crystal & symmetry & case & functional & volume [A^3/atom] & expt. \\
\hline
hexagonal CaAgSb & P6_3mc & - & r2SCAN+rVV10 & 25 & CaAgSb (Pnma): volume 24.75 Å³/atom (diffraction) \\
Ta & Im-3m & +0.5% biaxial strain in the (001) plane & GGA-PBEsol & 18 & unstrained Ta (Im-3m): volume 18.01 Å³/atom (diffraction) \\
TaVMoC2 & R3m & - & PET-OMat-S (machine-learned potential) & 12 & - \\
orthorhombic K3ZnPH2 & Imm2 & - & r2SCANh & 26 & - \\